Computed values

PbSi3CGe3 [Pmm2], +3.6% biaxial strain in the (100) plane, other dimensions held by GFN1-xTB (tight binding) (remark: without LO-TO splitting) → highest phonon wavenumber at q = 0 (without LO–TO splitting) 684 cm-1
Pd3Se2 [R32] by r²SCAN (remark: without LO-TO splitting) → highest phonon wavenumber at q = 0 (without LO–TO splitting) 212 cm-1
CoNi2Ga [#123], uniaxial strain ∥ [001]: -1% by MACE-MPA-0 (machine-learned potential) (remark: without LO-TO splitting) → highest phonon wavenumber at q = 0 (without LO–TO splitting) 249 cm-1
Sc2VC2 [#15] by MACE-MPA-0 (machine-learned potential) (remark: without LO-TO splitting) → highest phonon wavenumber at q = 0 (without LO–TO splitting) 652 cm-1
InAl3P3Sb [Pmm2] by PET-MAD-S 1.6 (machine-learned potential) (remark: without LO-TO splitting) → highest phonon wavenumber at q = 0 (without LO–TO splitting) 424 cm-1
KCa2InCl6 [#146] by PET-MAD-S 1.6 (machine-learned potential) (remark: without LO-TO splitting) → highest phonon wavenumber at q = 0 (without LO–TO splitting) 257 cm-1
4H-PbI2 by r²SCAN+rVV10 (remark: without LO-TO splitting) → highest phonon wavenumber at q = 0 (without LO–TO splitting) 127 cm-1 [experiment: PbI2 (layered hexagonal, P-3m1): highest zone-centre phonon = 94.1 cm⁻¹ (film, 300 K, Raman)]
Sr2Ag [#58] by vdW-DF-C09 (remark: without LO-TO splitting) → highest phonon wavenumber at q = 0 (without LO–TO splitting) 149 cm-1